Calculated properties

## O'3-NaNiO₂
HSE06 results
sizes of the largest moments within atomic spheres (Ni): 0.91 μB
sizes of the largest moments within atomic spheres (O): 0.13 μB
lab value: ordered moment 1 μB (monoclinic Jahn-Teller distorted layered structure, powder, for Ni, neutron diffraction)

## V₆O₁₃ [C2/m]
r²SCAN+U results
theoretical band gap: 0.00 eV
lab value: V6O13 (phase not stated): band gap 0.12 eV (100 K, insulating phase, approximate, angle-integrated photoemission gap, soft X-ray photoemission)

## Sr₅AgZn₄ [P4/mmm]
r²SCAN results
elastic constant (C11): 49.9 GPa
elastic constant (C12): 17.5 GPa
elastic constant (C13): 18.7 GPa
elastic constant (C33): 48.9 GPa
elastic constant (C44): 18.5 GPa
elastic constant (C66): 20.6 GPa

## ZnBeS₂ [Cm], electron carriers
r²SCAN+SOC results
highest power factor over relaxation time (300 K): 8.8 ×10¹⁰ W/(m K² s)
highest power factor over relaxation time (600 K): 26 ×10¹⁰ W/(m K² s)
highest power factor over relaxation time (900 K): 46 ×10¹⁰ W/(m K² s)

## BiB2O4F [P32], Be on B's site, site 3a at 0.02 0.4 0.45
r²SCAN with HSE06 band edges results
remark: further charges may be stable
zero phonon line (electron capture at charge 0): 4.70 eV
relaxation energy (electron capture at charge 0): 1.37 eV
mean phonon energy (electron capture at charge 0): 63 meV
lower bound on the Huang Rhys factor (electron capture at charge 0): 21.7
classical barrier to nonradiative capture (electron capture at charge 0): 2.02 eV
emission peak if radiative (electron capture at charge 0): 3.33 eV

## HfV3CN2 [Imm2]
r²SCAN results
formation energy: -1.03 eV per atom

## Sr₆PdAu [R3̄]
r²SCAN results
remark: metallic, and in good metals electrons carry most of the heat
bulk over shear modulus: 1.81
longitudinal sound speed: 2.85 km/s
transverse sound speed: 1.61 km/s
mean sound speed: 1.79 km/s
Debye temperature: 150 K
minimum lattice thermal conductivity: 0.27 W/(m K)

## CsCu2TcCl8 [C2/m]
r²SCAN+U+rVV10 results
volume: 25.7 Å³ per atom

## RhCuZn2Sb2 [I-42d]
r²SCAN+rVV10 results
volume: 18.3 Å³ per atom

## C₂I₂F₄ [P2₁/c]
r²SCAN+rVV10 results
distance to the next valence band: 0.00 eV

## La₃RuSi₃(001) [C2/m], top layer La, then Si
r²SCAN results
work function: 2.35 eV

## BaThAs₂ [R3̄m]
r²SCAN+SOC results
valence split off energy: 0.27 eV
valence spin splitting: 0.00 meV
valence spin splitting coefficient α: 0.00 eV Å
conduction spin splitting: 0.00 meV
conduction spin splitting coefficient α: 0.00 eV Å

## Ni2Zn3Ga [P-3m1]
r²SCAN results
shear modulus: 41 GPa
Young's modulus: 112 GPa

## TiSn₄O₁₀ [P1̄]
HSE06 results
theoretical least direct gap: 3.78 eV
theoretical band gap with spin-orbit coupling: 3.79 eV
density: 6.47 g/cm³
energy above competing phases: 25 meV/atom

## LiScP₂O₇ [P2₁], at 300 K
r²SCAN results
cubic forces at classical thermal displacements percent of harmonic: 13
four phonon percent of heat carrying phonons scattering: 21
tunnelling percent of conductivity: 11

## CdIn₂Cl₄ [Pbam]
r²SCAN+rVV10 results
bulk modulus: 19 GPa